Computed values

| Formula | Space group | Method | Remark | Result | lab value |
|---|---|---|---|---|---|
| cubic Ca3 Ga1 N1 | No. 221 | r²SCAN, from the optical spectrum | - | Drude plasma energy ħω_p 3.65 eV | - |
| tetragonal Eu1 Re2 Si2 | No. 139 | DFT (r2SCAN) | - | mass per unit volume 10.95 g/cc; E_hull (compound itself excluded from the hull) 72 meV per atom; cohesive energy 5.70 eV/atom; total DOS at the Fermi energy 0.78 per eV per atom | - |
| hexagonal Al2 Fe3 Ge1 | No. 191 | DFT (r2SCAN) | - | volume per atom 14.7 Å^3/atom | - |
| trigonal K1 Mn1 O4 V1 | No. 147 | r²SCAN+U | - | calculated direct band gap 3.06 eV | - |
| tetragonal B1 Ge1 Li1 O4 | No. 82 | r²SCAN+rVV10 | - | low-frequency dielectric constant 6.2 | static permittivity = 6.28 (polycrystal, 97% dense, Hakki-Coleman microwave resonator) |
| Cs2FeCrS4 | C2 | r²SCAN+rVV10 | the magnetic order is undecided | max. atomic moment 3.20 μ_B; magnetisation μ_0M 0.00 T | - |
| CdSb2S3Br2 | P21/m | r²SCAN+D4 | - | DOS effective mass of electrons m_de 0.93 m₀; minimum interband spacing to the next-higher band over near-edge electron states 0.43 eV; effective electron mass m_n* in the direction of lowest mass 0.31 m₀; heaviest principal electron mass 27.38 m₀; CB to CB+1 separation ΔE at the CBM k-point 0.57 eV; DOS effective mass m_d* for holes 1.45 m₀ | - |
| ZnTe, doped with 10^19.38 cm⁻³ P, grown at 1000 °C with anion share 0.2 | - | VASP (PBEsol with hybrid band edges) | - | base-10 logarithm of the hole concentration per cm³ 19.35; log₁₀ of the charge carried by compensating defects in e per cm³ 18.25; supersaturation Δμ -0.0122 eV | - |